Within r2SCAN+rVV10, C29H4 (P-1) is found to have an enthalpy of formation of 0.0 eV atom⁻¹.

La6Sn3O2 (Cmmm) was studied in r2SCAN+rVV10, where its enthalpy of formation equals -1.6 eV atom⁻¹.

RbCrP2S7 (C2) was studied in r²SCAN, where its enthalpy of formation equals -0.7 eV atom⁻¹.

Within BLYP, Cu4HfTe4 (I-42m) (remark: doubtful: it includes the strain energy of another functional's geometry) is found to have an enthalpy of formation of -0.3 eV atom⁻¹.

Within r²SCAN, Y2SbH3 (C2/m) is found to have an enthalpy of formation of -0.9 eV atom⁻¹.

Within HSEsol, Cu2MgGeTe4 (I-42m) is found to have an enthalpy of formation of -0.4 eV atom⁻¹.

When CaMnO3 (Pnma) is measured, the formation enthalpy is -1238 kJ/mol (powder). CaMnO3 (Cmcm) was studied in r²SCAN, where its enthalpy of formation equals -2.6 eV atom⁻¹.

RbBaHgBr5 (C2/c) was studied in r2SCAN+rVV10, where its enthalpy of formation equals -1.6 eV atom⁻¹.